DFT results

compound, symmetry, system, theory, remark, result, measured
Nb4Ag3RbO12, Pm, -, r²SCAN, -, magnetic moment 0.00 μB/atom, -
CuCsC2, P42/mmc, -, DD-r²SCANH with spin-orbit coupling, -, Eg^dir − Eg (DD-r2SCANH) 0.00 eV, -
ReMn3, Pm-3n, -, PBE, -, maximum atomic magnetic moment μ_max 1.81 Bohr magnetons; μ0M 0.00 T; unsigned degree of spin polarisation at EF 0.0 %; magnetic energy difference ΔE = E_other − EFM (lowest-energy other order) -18 meV per magnetic atom, -
BeZnS2, P3m1, +3% uniaxial strain along [0001], GW (G0W0@PBE), -, calculated Eg 4.21 eV, -
BaMnF4, Cmc21, -, r²SCAN, -, density 4.68 g cm⁻³; formation energy with respect to competing phases -8 meV atom⁻¹; atomisation energy per atom 5.01 eV/atom, "density = 4.66 g/cm³ (single crystal, X-ray density, single-crystal X-ray diffraction)"
AuLiTe, F-43m, -, r²SCAN+rVV10, -, atomic volume 22.7 A^3/atom, -
In3BN4, R-3m, -, PET-OMat-S (machine-learned potential), -, wavenumber of the lowest-lying optical phonon at the Brillouin zone centre (negative if imaginary) -613.1 1/cm, -
LiPa7P4S12, P1, -, "r²SCAN, on the structure from r²SCAN+rVV10, of the electrons alone, at long wavelengths", -, refractive index n (r2SCAN) 3.616; Δn (r2SCAN) 0.245, -
BaGe, P212121, -, PBE, -, density 5.28 g cm⁻³; formation energy with respect to competing phases 54 meV atom⁻¹; atomisation energy per atom 3.37 eV/atom; total density of states (TDOS) at EF 0.03 per eV per atom, -
antiperovskite Sr3NSb, Pm-3m, -, PBEsol, -, unit-cell parameter a 5.131 Å; density 4.900 g cm⁻³; avg. NN distance rNN 2.778 Å; min. Sr–1NN distance 2.566 Å; maximum first-shell Sr–neighbour separation r_max 2.566 Å, a = 5.173 Å (Guinier powder XRD)
HfTeF2, P4/mmm, -, TPSS, -, bulk modulus 84 GPa, -
AlMg6ScB4, P-6m2, -, PBEsol, -, density 2.34 g cm⁻³; total density of states (TDOS) at EF 0.32 per eV per atom, -
GaBaGeH, P3m1, -, LDA, -, atomic volume 20.0 A^3/atom, -
demicheleite-(Br) (BiSBr), -, -, r²SCAN+rVV10, without LO-TO splitting, highest phonon wavenumber at q = 0 (without LO–TO splitting) 297 1/cm, "highest zone-centre phonon = 287 cm⁻¹ (at room temperature, by Raman spectroscopy, on crystals)"
Pd2YLiP2, P63/mmc, -, PBEsol, -, magnetic moment 0.00 μB/atom, -
rock-salt MgSe, Fm-3m, -, r²SCAN, -, conduction-band effective mass 0.30 mₑ, -
cubic CaCsCl3, -, -, HSE06, -, calculated Eg (direct) 7.06 eV, -
AuBaGe, P-6m2, -, "phonons alone in r²SCAN, at 300 K", -, electron mean free path λ at 300 K (r2SCAN) 2.9 nm, -
LiTl2AgTe2, P-4m2, -, r²SCAN+rVV10, -, density 7.54 g cm⁻³; atomisation energy per atom 2.90 eV/atom, -
Co2Mn, I4/mmm, -, r²SCAN, -, density 8.22 g cm⁻³; formation energy with respect to competing phases -50 meV atom⁻¹; atomisation energy per atom 4.36 eV/atom; total density of states (TDOS) at EF 0.21 per eV per atom, -
PbHgLi2, Fm-3m, -, anisotropic Eliashberg theory in PBEsol, -, Tc obtained by solving the anisotropic Eliashberg equations 2.7 K, -
LiAgCoF6, Pc, -, r²SCAN, -, density 4.45 g cm⁻³; atomisation energy per atom 3.71 eV/atom, -
TiCa2O4, Pbca, -, PBEsol, -, ε∞ 5.01; wavenumber of the lowest optical phonon at the Γ point 91 1/cm; frequency of the highest optical mode at the Γ point (LO–TO splitting included) 792 1/cm; average polar-mode frequency ⟨ω⟩ 141 1/cm, -
orthorhombic SnPd, -, +1% biaxial strain in the (010) plane, PBEsol, -, atomic volume 19.0 A^3/atom, unstrained SnPd (Pnma): volume = 18.74 Å³/atom (diffraction)
Al3PN2, Cmc21, -, PET-OMat-S (machine-learned potential), -, longitudinal sound velocity vl (polycrystalline) 9.517 km/s; transverse elastic wave velocity in the polycrystal 5.624 km/s; θD^el 784.3 K, -
CaZnC2O6, R-3, -, PET-OMAD-S (machine-learned potential), -, transverse elastic wave velocity in the polycrystal 3.288 km/s; θD^el 498.7 K, -
Pd6Pt2Se, Cmmm, -, PBE, -, density 12.67 g cm⁻³; formation energy with respect to competing phases 32 meV atom⁻¹; atomisation energy per atom 4.07 eV/atom; total density of states (TDOS) at EF 1.28 per eV per atom, -
wolframite-type WZnO4, -, -, r²SCAN, -, clamped-ion permittivity ε∞ computed with the r2SCAN functional 4.94, -
BiLa2Sb, P4/mmm, -, WC, -, calculated Eg 0.00 eV, -
GaSrGe, P3m1, -, PBEsol, -, Allen–Dynes logarithmic average frequency 6.3 meV; defect-free London length λL 75 nm; ξ0 (clean limit) 38 nm; spread of SC gap Δ(k) over the FS 35 %; electron–phonon coupling constant times mean square phonon energy 112 meV², -
InNaSe2, R-3m, -3.6% biaxial strain in the (0001) plane, PBEsol, -, atomic volume 22.6 A^3/atom, unstrained InNaSe2 (R-3m): volume = 23.79 Å³/atom (diffraction)
pyrite IrS2, -, -, r²SCAN, -, highest Γ-point phonon frequency without LO–TO splitting 417 1/cm; minimum optical vibrational frequency 107 1/cm; phonon ω_rms 284 1/cm, -